Calculated properties

With r2SCAN+rVV10 shifted to the HSE06 gap, we obtain for C14H11N5 in P-1 a refractive index at long wavelengths of 1.87, an electronic permittivity of 3.49, a refractive index at 589 nm of 1.95, a birefringence at long wavelengths of 0.458, a birefringence at 589 nm of 0.556 and a Abbe number of 14.
Calculations on CaGeSe2 in Pm with r2SCAN+rVV10 shifted to the HSE06 gap yield a refractive index at long wavelengths of 3.29, an electronic permittivity of 10.8, a refractive index at 589 nm of 3.80, a birefringence at long wavelengths of 0.501, a birefringence at 589 nm of 0.411 and an onset of direct absorption at 1 per μm of 1.15 eV.
With r2SCAN shifted to the HSE06 gap, we obtain for indium monoxide in I4/mmm a refractive index at long wavelengths of 2.21, an electronic permittivity of 4.88, a refractive index at 589 nm of 2.36, a birefringence at long wavelengths of 0.331, a birefringence at 589 nm of 0.487 and an onset of direct absorption at 1 per μm of 1.66 eV.
Calculations on Na4O(CO3) in P1 with r2SCAN shifted to the HSE06 gap yield a refractive index at long wavelengths of 1.53, an electronic permittivity of 2.34, a refractive index at 589 nm of 1.56, a birefringence at long wavelengths of 0.132, a birefringence at 589 nm of 0.145 and a Abbe number of 21.
With r2SCAN shifted to the HSE06 gap, we obtain for TiHfRbN3 in Cmcm a refractive index at long wavelengths of 2.63, an electronic permittivity of 6.91, a refractive index at 589 nm of 3.01, a birefringence at long wavelengths of 0.018, a birefringence at 589 nm of 0.307 and an onset of direct absorption at 1 per μm of 2.04 eV.
Calculations on SrGe2B2O8 in Pnma with r2SCAN shifted to the HSE06 gap yield a refractive index at long wavelengths of 1.67, an electronic permittivity of 2.80, a refractive index at 589 nm of 1.69, a birefringence at long wavelengths of 0.005, a birefringence at 589 nm of 0.005 and a Abbe number of 66.
With r2SCAN shifted to the HSE06 gap, we obtain for ScZnAgF6 in P-31c a refractive index at long wavelengths of 1.52, an electronic permittivity of 2.32, a refractive index at 589 nm of 1.54, a birefringence at long wavelengths of 0.024, a birefringence at 589 nm of 0.025 and a Abbe number of 64.
Calculations on Au2RbAs in Cmcm with r2SCAN+rVV10 shifted to the HSE06 gap yield a refractive index at long wavelengths of 2.84, an electronic permittivity of 8.07, a refractive index at 589 nm of 3.53, a birefringence at long wavelengths of 0.771, a birefringence at 589 nm of 1.839 and an onset of direct absorption at 1 per μm of 1.69 eV.
With r2SCAN+U shifted to the HSE06 gap, we obtain for MoYNa2F8 in P2/m a refractive index at long wavelengths of 1.54, an electronic permittivity of 2.38, a refractive index at 589 nm of 1.56, a birefringence at long wavelengths of 0.053, a birefringence at 589 nm of 0.057 and a Abbe number of 57.
Calculations on Ag4BiF7 in C2/m with r2SCAN+rVV10 shifted to the HSE06 gap yield a refractive index at long wavelengths of 1.87, an electronic permittivity of 3.48, a refractive index at 589 nm of 1.92, a birefringence at long wavelengths of 0.068, a birefringence at 589 nm of 0.078 and an onset of direct absorption at 1 per μm of 3.18 eV.
Calculations on bismuth telluride in R-3c with r2SCAN+rVV10 shifted to the HSE06 gap yield a refractive index at long wavelengths of 4.60, an electronic permittivity of 21.1, a refractive index at 589 nm of 5.12, a birefringence at long wavelengths of 0.080, a birefringence at 589 nm of 0.086 and an onset of direct absorption at 1 per μm of 1.15 eV. In the lab, Bi2Te3 (R-3m) shows a refractive index of 9 (at 15000 nm) and an electronic permittivity of 85 (single crystal, in the basal plane, infrared optics).
Calculations on Cs3TbEr2Se6 in C2/m with r2SCAN+rVV10 shifted to the HSE06 gap yield a refractive index at long wavelengths of 2.28, an electronic permittivity of 5.22, a refractive index at 589 nm of 2.42, a birefringence at long wavelengths of 0.066, a birefringence at 589 nm of 0.093 and a Abbe number of 11.
Calculations on Rb2LiAlF6 in R-3m with r2SCAN shifted to the HSE06 gap yield a refractive index at long wavelengths of 1.43, an electronic permittivity of 2.06, a refractive index at 589 nm of 1.44, a birefringence at long wavelengths of 0.002, a birefringence at 589 nm of 0.002 and a Abbe number of 130.
With r2SCAN shifted to the HSE06 gap, we obtain for CuCaSeF in P4/nmm a refractive index at long wavelengths of 2.37, an electronic permittivity of 5.61, a refractive index at 589 nm of 2.52, a birefringence at long wavelengths of 0.102, a birefringence at 589 nm of 0.159 and an onset of direct absorption at 1 per μm of 2.57 eV.
Calculations on PtRb2TeSe in Imm2 with r2SCAN+rVV10 shifted to the HSE06 gap yield a refractive index at long wavelengths of 2.43, an electronic permittivity of 5.93, a refractive index at 589 nm of 2.70, a birefringence at long wavelengths of 0.711, a birefringence at 589 nm of 1.025 and an onset of direct absorption at 1 per μm of 2.56 eV.
With r2SCAN+U+rVV10 shifted to the HSE06 gap, we obtain for Li2TlCrBr6 in R3 a refractive index at long wavelengths of 2.08, an electronic permittivity of 4.33, a refractive index at 589 nm of 2.26, a birefringence at long wavelengths of 0.009, a birefringence at 589 nm of 0.005 and an onset of direct absorption at 1 per μm of 2.42 eV.
Calculations on La4MgTi3O12 in P-1 with r2SCAN+U shifted to the HSE06 gap yield a refractive index at long wavelengths of 2.29, an electronic permittivity of 5.23, a refractive index at 589 nm of 2.04, a birefringence at long wavelengths of 0.090, a birefringence at 589 nm of 1.146 and an onset of direct absorption at 1 per μm of 1.64 eV.
With r2SCAN+rVV10 shifted to the HSE06 gap, we obtain for ZnAgKS2 in Cmme a refractive index at long wavelengths of 2.21, an electronic permittivity of 4.87, a refractive index at 589 nm of 2.32, a birefringence at long wavelengths of 0.107, a birefringence at 589 nm of 0.147 and an onset of direct absorption at 1 per μm of 3.22 eV.
With r2SCAN+rVV10 shifted to the HSE06 gap, we obtain for C18H24I2 in P-1 a refractive index at long wavelengths of 1.84, an electronic permittivity of 3.37, a refractive index at 589 nm of 1.87, a birefringence at long wavelengths of 0.248, a birefringence at 589 nm of 0.291 and a Abbe number of 31.
With r2SCAN+rVV10 shifted to the HSE06 gap, we obtain for Sn2PaLi3Te6 in C2/m a refractive index at long wavelengths of 3.38, an electronic permittivity of 11.4, a refractive index at 589 nm of 3.84, a birefringence at long wavelengths of 0.396, a birefringence at 589 nm of 0.663 and an onset of direct absorption at 1 per μm of 1.50 eV.
With r2SCAN+rVV10 shifted to the HSE06 gap, we obtain for K2LaAcTe4 in P2/m a refractive index at long wavelengths of 2.40, an electronic permittivity of 5.76, a refractive index at 589 nm of 2.66, a birefringence at long wavelengths of 0.139, a birefringence at 589 nm of 0.225 and an onset of direct absorption at 1 per μm of 2.79 eV.
With r2SCAN+rVV10 shifted to the HSE06 gap, we obtain for Re2CdHgO8 in C2/m a refractive index at long wavelengths of 1.99, an electronic permittivity of 3.97, a refractive index at 589 nm of 2.06, a birefringence at long wavelengths of 0.020, a birefringence at 589 nm of 0.024 and a Abbe number of 22.
With r2SCAN+rVV10 shifted to the HSE06 gap, we obtain for LaPbRbBr6 in P-31c a refractive index at long wavelengths of 1.81, an electronic permittivity of 3.29, a refractive index at 589 nm of 1.86, a birefringence at long wavelengths of 0.035, a birefringence at 589 nm of 0.040 and a Abbe number of 26.
Calculations on Mn3RbCs2Cl9 in R-3m with r2SCAN+U+rVV10 shifted to the HSE06 gap yield a refractive index at long wavelengths of 1.74, an electronic permittivity of 3.04, a refractive index at 589 nm of 1.77, a birefringence at long wavelengths of 0.013, a birefringence at 589 nm of 0.014 and a Abbe number of 42.